LiPr2(CN2)2F3 [C2/c] / r2SCAN (remark: 4f levels left out) / distance to the convex hull 0.0 meV/atom / ρ$_{calc}$ 4.78 g/cm³
triclinic TlAsS$_{2}$ [P$\bar{1}$] / r2SCAN / atomic volume 27.6 Å³/atom; vs measured: TlAsS2 (P21/c): volume = 25.65 Å³/atom (diffraction)
rhombohedral Ge$_{2}$O$_{3}$ [R$\bar{3}$], holes / r2SCAN + SOC / Seebeck coefficient S at room temperature and doping concentration 1e+18 cm⁻³ 450 uV/K / Seebeck coefficient S at room temperature and doping concentration 1e+19 cm⁻³ 256 uV/K / Seebeck coefficient S at room temperature and doping concentration 1e+20 cm⁻³ 95 uV/K / Seebeck coefficient S at room temperature and doping concentration 1e+21 cm⁻³ 31 uV/K
rhombohedral HgPbAg$_{2}$Cl$_{6}$ [R3] / r2SCAN+rVV10 shifted to the HSE06 gap / optical absorption edge at 1 μm⁻¹ (direct transitions only) 3.28 eV / calculated absorption edge offset above E$_{g}$ 0.28 eV / optical absorption edge at 10 μm⁻¹ (direct transitions only) 3.84 eV / direct contribution to the absorption coefficient at 589 nm 0.00 per μm / theoretical maximum power conversion efficiency of a 0.5 μm thick solar cell from direct absorption 2.1 %
Sr7Hf(BO3)6 [R-3], O vacancy, site 18f at 0.01 0.74 0.8, in the growth that favours it most / r2SCAN with HSE06 band edges / ΔE$_{f}$(q = +2) with the Fermi energy at the VBM -4.42 eV / ΔE$_{f}$(q = +1) with the Fermi energy at the VBM -1.45 eV / ΔE$_{f}$(q = 0) with the Fermi energy at the VBM 2.09 eV / ΔE$_{f}$(q = -1) with the Fermi energy at the VBM 7.82 eV / ΔE$_{f}$(q = -2) with the Fermi energy at the VBM 14.03 eV
C10H13ClN4O5S2 [P-1] / HSE06 / calculated direct gap E$_{g}$^dir 4.31 eV / bandgap calculated with spin–orbit coupling (SOC) 4.30 eV
tetragonal In$_{2}$PtRhBa [P4/nmm] / r2SCAN / bulk resistivity times mean free path along the axis where the product is largest 36.5 ×10⁻¹⁶ Ω m²
monoclinic BiAlSr$_{2}$O$_{6}$ [P2$_{1}$/c], tin substituting for aluminum ($\mathrm{Sn_{Al}}$), 1-in-4 replacement / WC (remark: doubtful: it includes the strain energy of another functional's geometry) / energy of substitution 3.28 eV
rhombohedral Cu$_{2}$Ni$_{3}$Ge$_{2}$ [R$\bar{3}$m] / r2SCAN / Bader partial charge averaged over Ni sites -0.15 e / Bader partial charge averaged over Cu sites 0.11 e / Bader partial charge averaged over Ge sites 0.12 e
cubic AlIrFeNb [F$\bar{4}$3m] / optPBE-vdW (remark: doubtful: it includes the strain energy of another functional's geometry) / enthalpy of formation -0.54 eV per atom
La4PdAl [P21/m] / r2SCAN / unscreened plasma energy of the conduction electrons 2.51 eV / smallest principal Drude plasma energy ħω_p 2.32 eV / ħω of the lowest plasmon 11.18 eV / Q$_{LSP}$ (−ε′/ε″) at 633 nm 0.42 / solar energy absorption of an opaque layer 36 % / T$_{vis}$ of a 10 nm film 23 %
Mn2ZrS4 [P4122] / r2SCAN shifted to the HSE06 gap / long-wavelength index of refraction 2.74 / high-frequency dielectric constant 7.50 / refractive index at 589 nm 3.18 / optical birefringence (λ → ∞) 0.014 / Δn(589 nm) 0.035 / optical absorption edge at 1 μm⁻¹ (direct transitions only) 1.72 eV